crystal, space group, theory, heat of formation [eV/atom], experimental value
La3Ag2Sn4, C2/m, DFT-r2SCAN, -0.7, -
Sc6Ni5Cu, Cmmm, DFT-r2SCAN, -0.4, -
silicon telluride (Si2Te3), P-31m, r2SCAN+rVV10, 0.0, Si2Te3 (P-31c): formation enthalpy -18.6 kcal/mol (298 K)
LaPdIrGe2, I-4m2, SevenNet-0 (machine-learned potential), -0.8, -
BiTeI, P3m1, DFT (LDA), -0.3, "formation enthalpy -82.58 kJ/mol (298 K, EMF data of Aliev and Babanly 2008)"
La5Ru2In, I4/mcm, DFT-r2SCAN, -0.4, -
RbVPS5, C2/m, r2SCAN+rVV10, -0.9, -
HgInSeCl, P3m1, r2SCAN+rVV10, -0.6, -